Calculated properties

Ge3H (space group #166); r²SCAN+rVV10; mean atomic volume: 19.4 A^3/atom
Pr2SiO4(CN2) (space group #2); r2SCAN; mean atomic volume: 13.7 A^3/atom
MgW2Rh9 (space group P4/mmm); r2SCAN; mean atomic volume: 14.2 A^3/atom
Ba3La2YTe6 (space group #12); r²SCAN+rVV10; mean atomic volume: 36.7 A^3/atom
Mo3Au2 (space group #139); PET-MAD-S 1.6 (machine-learned potential); mean atomic volume: 16.4 A^3/atom
Mg2YSbO6 (space group R3); r2SCAN; mean atomic volume: 11.6 A^3/atom
NaAgFe2S4 (space group #7); r2SCAN; mean atomic volume: 21.9 A^3/atom
Rb2KMg3H9 (space group #166); r2SCAN; mean atomic volume: 14.8 A^3/atom
Ag2Zn (space group #139); r2SCAN; mean atomic volume: 16.1 A^3/atom
Au6BSn2 (space group Fm-3m); HSE12; mean atomic volume: 18.3 A^3/atom
SnHgZn2S4 (space group #121), biaxial ε∥ = -2%, (001) plane; HSE06; mean atomic volume: 24.0 A^3/atom
Ba4RhAsBrCl (space group #10), under uniaxial strain of -1% in the [010] direction; PBEsol; mean atomic volume: 34.1 A^3/atom
C9H5N (space group #2), at 3 gigapascals; r²SCAN+D3(BJ); mean atomic volume: 9.1 A^3/atom; vs experiment: C9H5N (P-1) at ambient pressure: volume = 11.57 Å³/atom (173 K, diffraction)
C2H6N4Se2 (space group #14), at 1.5 gigapascals; PET-MAD-S 1.6+D3(BJ) (machine-learned potential); mean atomic volume: 10.3 A^3/atom
NaAlP2Se3S3 (space group #1); PET-MAD-S 1.6+D3(BJ) (machine-learned potential); mean atomic volume: 22.3 A^3/atom
Na4LiPu3O12 (space group #229); r2SCAN; mean atomic volume: 14.4 A^3/atom
Ba2AlGaSn2H2 (space group #156), periodic 2/2 multilayer; PET-MAD-S 1.6 (machine-learned potential); mean atomic volume: 24.2 A^3/atom
WMoRhPt (space group Pmmm); PBEsol; mean atomic volume: 14.6 A^3/atom
Sr8Sb4OF2 (space group #139); r²SCAN+rVV10; mean atomic volume: 28.7 A^3/atom
Cs2Ag(CO3)2 (space group #12); r2SCAN; mean atomic volume: 18.2 A^3/atom
magnesium dititanate (space group #12); r2SCAN; mean atomic volume: 10.8 A^3/atom; vs experiment: MgTi2O5 (Cmcm): volume = 11.37 Å³/atom (diffraction)
BaAu7Ge2 (space group #65); r2SCAN; mean atomic volume: 23.1 A^3/atom
Mg3Al14O24 (space group #164); r2SCAN; mean atomic volume: 9.4 A^3/atom
Sc5BiTe4 (space group #71); r²SCAN+D3(BJ); mean atomic volume: 25.3 A^3/atom
KH2SI (space group #51); r²SCAN+rVV10; mean atomic volume: 29.4 A^3/atom
RhPdZnAl (space group P4mm); r2SCAN; mean atomic volume: 13.6 A^3/atom
LaPd2Sb2 (space group #129); r2SCAN; mean atomic volume: 23.0 A^3/atom
Fe4Co4PtNi (space group #38); PET-OMat-S (machine-learned potential); mean atomic volume: 11.7 A^3/atom
MgNi3Pd4 (space group P4/mmm); r2SCAN; mean atomic volume: 13.4 A^3/atom
Hf3Te4 (space group C2/m), at 4.5 GPa; PBEsol; mean atomic volume: 24.1 A^3/atom
KCu4AsS4 (space group #4); PBEsol; mean atomic volume: 18.7 A^3/atom; vs experiment: volume = 19.65 Å³/atom (293 K, diffraction)
K2Li2ThTe4 (space group #12); r²SCAN+rVV10; mean atomic volume: 32.6 A^3/atom